Simulation summary

Crystal, Space group, Theory, Spin moment at the Fe site [Bohr magnetons], experiment
Fe2P, P-62m, PBE+D3, 2.11, "ordered moment = 2.2 μB (for Fe, the largest, at the site with five P neighbours, by neutron diffraction)"
ε-iron monosilicide, "P213, No. 198", optB88-vdW, 0.00, -
beta-sodium ferrite, -, optB88-vdW, 3.21, "ordered moment = 4.2 μB (β, for Fe, 290 K)"